DFT results

Cs2TeI5Br (space group I4mm) / the RPA on the volume (on PBEsol's orbitals) / V_RPA: 43.01 Å³ per atom
Fr2CsTe2 (space group R-3m) / the RPA on the volume (on PBEsol's orbitals) / V_RPA: 52.47 Å³ per atom
Na2BeSiO4 (space group I-4) / the RPA on the volume (on PBEsol's orbitals) / V_RPA: 10.59 Å³ per atom; vs experimental value: Na2BeSiO4 (Pca21): volume 10.51 Å³/atom (diffraction)
Li2GeO3 (space group C2/m) / the RPA on the volume (on PBEsol's orbitals) / V_RPA: 8.39 Å³ per atom; vs experimental value: Li2GeO3 (Cmc21): volume 10.66 Å³/atom (diffraction)
Cs3ScCl6 (space group Fm-3m) / the RPA on the volume (on PBEsol's orbitals) / V_RPA: 36.41 Å³ per atom; vs experimental value: volume 34.44 Å³/atom (293 K, diffraction)
Zn3VSiN5 (space group P1) / the RPA on the volume (on PBEsol's orbitals) / V_RPA: 11.20 Å³ per atom
wurtzite magnesium telluride (space group P6_3mc) / the RPA on the volume (on PBEsol's orbitals) / V_RPA: 33.40 Å³ per atom; vs experimental value: volume 32.42 Å³/atom (diffraction)
cubic lithium zinc antimonide / the RPA on the volume (on PBEsol's orbitals) / V_RPA: 21.21 Å³ per atom
dipotassium sodium hexafluoroaluminate (space group Fm-3m) / the RPA on the volume (on PBEsol's orbitals) / V_RPA: 13.34 Å³ per atom; vs experimental value: volume 13.36 Å³/atom (diffraction)